Computed values

La₇Ag₈IrO₁₆ in #166 by r2SCAN, harmonic, at constant volume → harmonic heat capacity at 298 K by r2SCAN 685 J/(mol K)
Nb₁₄MoPt in #123 by r2SCAN meta-GGA → energy above hull 0.0 meV/atom, cohesive energy 6.48 eV/atom, states at Fermi level 0.87 per eV per atom, unenhanced Sommerfeld coefficient 32.8 mJ/(mol K²), density 9.41 g/cm³, formation energy with spin-orbit coupling -0.146 eV/atom
InGaS2 in I4/mcm by r2SCAN meta-GGA → vibrational entropy (50 K) 22.0 J/(mol K), vibrational entropy (100 K) 54.0 J/(mol K), vibrational entropy (200 K) 104.0 J/(mol K), vibrational entropy (298 K) 139.2 J/(mol K), vibrational entropy (600 K) 205.6 J/(mol K), vibrational entropy (1000 K) 256.0 J/(mol K)
ε-GaSe by r2SCAN+rVV10 → isochoric heat capacity (50 K) 15.8 J/(mol K), isochoric heat capacity (100 K) 31.8 J/(mol K), isochoric heat capacity (200 K) 43.6 J/(mol K), isochoric heat capacity (298 K) 46.8 J/(mol K), isochoric heat capacity (600 K) 49.2 J/(mol K), isochoric heat capacity (1000 K) 49.6 J/(mol K); vs measured: heat capacity = 47.9 J/(mol K) (calorimetry 60-300 K)
BaSn₂Ge₂ in #139 by r2SCAN meta-GGA → energy above hull 161 meV/atom, cohesive energy 3.52 eV/atom, states at Fermi level 0.35 per eV per atom, unenhanced Sommerfeld coefficient 4.15 mJ/(mol K²), density 6.04 g/cm³, formation energy with spin-orbit coupling -0.256 eV/atom
Ca₄Cu₅P₆ in #63 by r2SCAN meta-GGA → energy above hull 50 meV/atom, cohesive energy 4.00 eV/atom, states at Fermi level 0.39 per eV per atom, unenhanced Sommerfeld coefficient 13.8 mJ/(mol K²), density 4.15 g/cm³
Mo₂AuC in #194, lattice parameters set to Nb₂AuC values by PBEsol+DMFT → electronic heat capacity coefficient γ 7.496 mJ/(mol K²)
ScMgAgSn in #47 by r2SCAN meta-GGA → energy above hull 57 meV/atom, cohesive energy 3.36 eV/atom, states at Fermi level 0.41 per eV per atom, unenhanced Sommerfeld coefficient 3.84 mJ/(mol K²), density 5.95 g/cm³, formation energy with spin-orbit coupling -0.396 eV/atom
Ag₃BiTe₄ in #31 by r2SCAN+rVV10 → energy above hull 148 meV/atom, cohesive energy 2.74 eV/atom, states at Fermi level 0.65 per eV per atom, unenhanced Sommerfeld coefficient 12.32 mJ/(mol K²), density 6.51 g/cm³, formation energy with spin-orbit coupling 0.027 eV/atom
HfZr₂NbS₈ in #139 by PBEsol+DMFT → electronic heat capacity coefficient γ 67.60 mJ/(mol K²)
Cr₂InC in #194, lattice parameters set to V₂InC values by PBEsol+DMFT → electronic heat capacity coefficient γ 18.552 mJ/(mol K²)
V₃Te₂Se₄ in #8, -1% [010] uniaxial strain by PBEsol+DMFT → electronic heat capacity coefficient γ 22.113 mJ/(mol K²)
Na3Mg2UTe6 in C2/m by r2SCAN+rVV10 → isochoric heat capacity (50 K) 140 J/(mol K), isochoric heat capacity (100 K) 235 J/(mol K), isochoric heat capacity (200 K) 281 J/(mol K), isochoric heat capacity (298 K) 290 J/(mol K), isochoric heat capacity (600 K) 298 J/(mol K), isochoric heat capacity (1000 K) 299 J/(mol K)
Ta₅Ru₆Rh in #71 by r2SCAN meta-GGA → energy above hull 31 meV/atom, cohesive energy 7.33 eV/atom, states at Fermi level 0.51 per eV per atom, unenhanced Sommerfeld coefficient 14.5 mJ/(mol K²), density 14.47 g/cm³, formation energy with spin-orbit coupling -0.417 eV/atom
CdCr4Se8 in F-43m by r2SCAN meta-GGA → energy above hull 43 meV/atom, cohesive energy 3.44 eV/atom, states at Fermi level 0.19 per eV per atom, unenhanced Sommerfeld coefficient 5.7 mJ/(mol K²), density 5.42 g/cm³
alpha-Sr₂VO₄ in #139, (001) in-plane biaxial strain of +0.75% by PBEsol+DMFT → electronic heat capacity coefficient γ 36.015 mJ/(mol K²)
HfGeO4 in I41/amd by r2SCAN meta-GGA → lowest optical phonon at the zone centre (negative if imaginary) 115.1 cm⁻¹, mean linear thermal expansion coefficient at 300 K 2.602 10⁻⁶/K, mean Grüneisen parameter at 300 K 0.668, heat capacity at constant pressure at 300 K 108.96 J/(mol K), entropy at 298.15 K 107.28 J/(mol K)
Zr₂MnZn in #123 by r2SCAN meta-GGA → energy above hull 94 meV/atom, cohesive energy 4.15 eV/atom, states at Fermi level 0.92 per eV per atom, unenhanced Sommerfeld coefficient 8.72 mJ/(mol K²), density 6.73 g/cm³
MgBeSn₂P₄ in #82 by r2SCAN, harmonic, at constant volume → harmonic heat capacity at 298 K by r2SCAN 170.4 J/(mol K)
IrIn₃Sn in #12 by r2SCAN meta-GGA → energy above hull 126 meV/atom, cohesive energy 3.62 eV/atom, states at Fermi level 0.50 per eV per atom, unenhanced Sommerfeld coefficient 5.85 mJ/(mol K²), density 9.03 g/cm³, formation energy with spin-orbit coupling -0.100 eV/atom
Pd₅ZnAl₆ in #10 by r2SCAN meta-GGA → energy above hull 55 meV/atom, cohesive energy 4.37 eV/atom, states at Fermi level 0.25 per eV per atom, unenhanced Sommerfeld coefficient 7.1 mJ/(mol K²), density 7.37 g/cm³
Y2ScPdO in P4/mmm by r2SCAN meta-GGA → energy above hull 119 meV/atom, cohesive energy 5.41 eV/atom, states at Fermi level 0.57 per eV per atom, unenhanced Sommerfeld coefficient 6.70 mJ/(mol K²), density 5.96 g/cm³
WCo₄Al₃ in #139 by PBEsol+DMFT → electronic heat capacity coefficient γ 47.688 mJ/(mol K²)
KYGeS₄ in #4 by r2SCAN+rVV10 → isochoric heat capacity (50 K) 48.3 J/(mol K), isochoric heat capacity (100 K) 99.4 J/(mol K), isochoric heat capacity (200 K) 143.5 J/(mol K), isochoric heat capacity (298 K) 158.9 J/(mol K), isochoric heat capacity (600 K) 170.1 J/(mol K), isochoric heat capacity (1000 K) 172.9 J/(mol K)
Fe₄Co in #139 by r2SCAN meta-GGA → energy above hull 0.0 meV/atom, cohesive energy 4.79 eV/atom, states at Fermi level 0.41 per eV per atom, unenhanced Sommerfeld coefficient 4.85 mJ/(mol K²), density 8.12 g/cm³
TaMo₂S₄ in #12 by PBEsol+DMFT → electronic heat capacity coefficient γ 5.166 mJ/(mol K²)
Sc₆PtTe₂ in #189 by r2SCAN meta-GGA → energy above hull 15 meV/atom, cohesive energy 4.78 eV/atom, states at Fermi level 1.07 per eV per atom, unenhanced Sommerfeld coefficient 22.77 mJ/(mol K²), density 5.98 g/cm³, formation energy with spin-orbit coupling -0.953 eV/atom
Cu₂CdSnSe₂S₂ in #42 by r2SCAN meta-GGA → isochoric heat capacity (50 K) 72.8 J/(mol K), isochoric heat capacity (100 K) 131.2 J/(mol K), isochoric heat capacity (200 K) 175.2 J/(mol K), isochoric heat capacity (298 K) 188.0 J/(mol K), isochoric heat capacity (600 K) 196.8 J/(mol K), isochoric heat capacity (1000 K) 198.4 J/(mol K)
ZrFeSb in #186 by PBEsol+DMFT → electronic heat capacity coefficient γ 17.448 mJ/(mol K²)
glassy GeO₂-doped SnO₂ (23 mol% GeO₂) by r2SCAN+rVV10 (remark: a learned potential made the glass) → vibrational entropy at 300 K 2.33 k_B per atom, zero-point energy 71.2 meV/atom
Tl₂HfSe₃ in #11 by r2SCAN+rVV10 → vibrational entropy (50 K) 67.2 J/(mol K), vibrational entropy (100 K) 139.2 J/(mol K), vibrational entropy (200 K) 231.6 J/(mol K), vibrational entropy (298 K) 289.2 J/(mol K), vibrational entropy (600 K) 392.4 J/(mol K), vibrational entropy (1000 K) 468.6 J/(mol K)
ZnMnGa4Se8 in C2 by r2SCAN+rVV10 → vibrational entropy (50 K) 67 J/(mol K), vibrational entropy (100 K) 183 J/(mol K), vibrational entropy (200 K) 372 J/(mol K), vibrational entropy (298 K) 500 J/(mol K), vibrational entropy (600 K) 736 J/(mol K), vibrational entropy (1000 K) 913 J/(mol K)